DFT results

DFT-r2SCAN gives BiLuO2 (R-3m) (temp. 300 K) a percentage ratio of third-order to harmonic forces under classical thermal sampling of 19, a percent of heat-carrying phonon scattering due to four-phonon processes of 12 and a wave-like tunneling share of κL in percent of 2. r2SCAN+rVV10 predicts that MgPmCsTe3 (P21/m) (remark: 4f levels left out) has a formation energy relative to the convex hull of 13 meV/atom, a mass density of 4.75 g/cm^3 and a formation energy with SOC of -1.444 eV atom⁻¹. r2SCAN+U gives MnV2O5 (Cmcm) a Mn phonon band center of 217 1/cm, a V phonon band center of 319 1/cm and an O phonon band center of 428 1/cm. DFT-r2SCAN gives Be2TeSe (P-4m2) a conduction-band effective mass of 0.35 m_0. DFT-r2SCAN predicts that the (10-1) surface of Na2Zn(OH)4 (P21/c) (ending in NaO over H, from the bulk band edges) has a conduction band minimum below the vacuum level of 1.65 eV. r2SCAN+rVV10 gives chromium diboride (CrB2) (P63/mmc) an atomic volume of 7.7 Å3/atom. As measured, CrB2 (P6/mmm) has a volume of 7.82 Å³/atom (diffraction). a learned potential gives amorphous Te0.577Sb0.2Se0.153Ga0.07 a ρ of 5.723 g/cm^3, an atom density of 29.987 atoms/nm³ and an average number of nearest neighbors per atom of 2.889. DFT-r2SCAN predicts that Al7Sr6O16F (I-42d) has a formation energy relative to the convex hull of 1 meV/atom, an atomisation energy per atom of 6.08 eV atom⁻¹ and a mass density of 3.52 g/cm^3. DFT-r2SCAN gives Sn2AlMg3 (Cmmm) a spectral extent of optical hyperbolicity of 0.28 eV and an average imaginary part of the interband relative permittivity (800–2500 nm) of 32. DFT-r2SCAN gives RhMn2Zr3 (P4/mmm) an ωp of 3.67 eV, a vF,rms of 3.24 ×10⁵ m/s, a ρ0λ product of 12.5 ×10⁻¹⁶ Ω m², a lowest plasma frequency ωp of 1.37 eV, a ħω_p (max) of 4.39 eV and a product of resistivity and electron mean free path along the most favourable axis of 8.78 ×10⁻¹⁶ Ω m². r2SCAN+rVV10 predicts that GeBr2F2 (C2/c) has a calculated band gap Eg of 3.95 eV. DFT-r2SCAN gives Zn3Au2Y (C2/m) an Y 4d contribution to N(EF) in states per eV per Y atom of 0.76, an Au 5d contribution to N(EF) in states per eV per Au atom of 0.060 and a Zn 3d contribution to N(EF) in states per eV per Zn atom of 0.006. vdW-DF2 predicts that an As_S^× center (next to 1 S) in a sheet of AsS2 (S-rich environment, 30 atoms per supercell) (remark: doubtful: it includes the strain energy of another functional's geometry) has a formation energy of 1.11 eV. r2SCAN+U+rVV10 predicts that Rb2VI4Cl2 (C2/m) has an electron mass 23° off the ab-plane normal of 4.1 m_0, an electron effective mass along the b axis of 4.9 m_0 and an effective electron mass at 4° to the [10−1] direction of 5.1 m_0. DFT-r2SCAN gives CrTiAs2 (P-3m1) a Ti 3d contribution to N(EF) in states per eV per Ti atom of 0.76, a Cr 3d contribution to N(EF) in states per eV per Cr atom of 0.41, an As 4s contribution to N(EF) in states per eV per As atom of 0.010 and an As 4p contribution to N(EF) in states per eV per As atom of 0.096. r2SCAN+rVV10 gives NbTaAg6Te8 (P-4m2) an average Bader volume of Ag of 23.6 Å^3, an average Bader volume of Ta of 17.6 Å^3, an average Bader volume of Nb of 17.0 Å^3 and an average Bader volume of Te of 41.8 Å^3. DFT-r2SCAN predicts that TiSrN2 (P4/nmm) (temp. 600 K) has a wavenumber below which vibrational modes carry 50% of the heat current of 90 1/cm and a wavenumber below which vibrational modes carry 90% of the heat current of 496 1/cm. DFT-r2SCAN predicts that CaLa2Sn2 (P4/mbm) has a calculated energy gap including spin-orbit interaction of 0.00 eV. r2SCAN+rVV10 gives a face-centered cubic Rh(100)/cubic MgS(100) junction a shortest interatomic distance across the interface of 2.56 Å and an interfacial dipole of 2.08 eV. HSE06 + SOC gives electrons in As2Te3O11 (P-1) a thermopower at 900 K for a doping level of 1e+18 cm⁻³ of -678 μV/K, a thermopower at 900 K for a doping level of 1e+19 cm⁻³ of -480 μV/K, a thermopower at 900 K for a doping level of 1e+20 cm⁻³ of -284 μV/K and a thermopower at 900 K for a doping level of 1e+21 cm⁻³ of -118 μV/K. DFT-PBEsol predicts that Ti2Mo2N3 (I4/mmm) has an atomic volume of 10.5 Å3/atom. r2SCAN+rVV10 predicts that C4H10I3NZr (P-1) has a formation energy relative to the convex hull of 94 meV/atom, an atomisation energy per atom of 4.04 eV atom⁻¹, a mass density of 3.26 g/cm^3 and a formation energy with SOC of -0.388 eV atom⁻¹. DFT (LDA) predicts that CuAuCs2Te2 (C2/m) has a conduction-band effective mass of 0.25 m_0. DFT-r2SCAN predicts that Pd2GeSb (P21/c) has a principal EFG component Vzz at the Ge site of -8.28 ×10²¹ V/m², an EFG asymmetry parameter η at the Ge site of 0.49, a Ge NQCC (absolute value) of 39.2 MHz, a Ge NQR frequency ν_NQR (highest line) of 6.41 MHz, a principal EFG component Vzz at the Sb site of 6.29 ×10²¹ V/m² and an EFG asymmetry parameter η at the Sb site of 1.